Calculated properties

r2SCAN+D3(BJ)-ATM predicts that the Au-Ag-In compound AuAg2In (space group I4/mmm, #139) has a V/N of 18.1 A^3/atom.
r2SCAN predicts that the Mn-Fe compound Mn3Fe5 (space group Pmm2, #25) has a V/N of 12.4 A^3/atom.
r2SCAN predicts that calcium zirconium nitride (CaZrN2) (space group R-3m, #166) has a V/N of 13.3 A^3/atom.
PBEsol predicts that YIrAl2 (space group Cmcm) has a V/N of 18.6 A^3/atom.
r2SCAN predicts that the Ca-Rh-Au-Ga compound Ca2RhAu3Ga4 (space group P-4m2, #115) has a V/N of 19.4 A^3/atom.
r2SCAN gives lanthanum platinum silicide (La3PtSi3) (space group Imm2, #44) a V/N of 24.5 A^3/atom.
r2SCAN+rVV10 gives the Nb-Ni-Ru compound Nb4NiRu (space group P2/m, #10) a V/N of 16.1 A^3/atom.
r2SCAN gives the La-Sc-Rh compound La2Sc3Rh2 (space group C2/m, #12) a V/N of 24.5 A^3/atom.
r2SCAN0+SOC gives lead tin telluride (Pb4SnTe5) (space group Immm, #71) a V/N of 33.8 A^3/atom.
r2SCAN+rVV10 gives H2Xe (space group I4/mmm, #139) a V/N of 30.8 A^3/atom.
LDA predicts that Mo3HfSe2Te6 (space group P3m1, #156) has a V/N of 23.7 A^3/atom.
r2SCAN gives CeAuIn (space group P-62m) a V/N of 24.8 A^3/atom. In experiments on CeAuIn (P-62m), the volume is 24.27 Å³/atom (diffraction).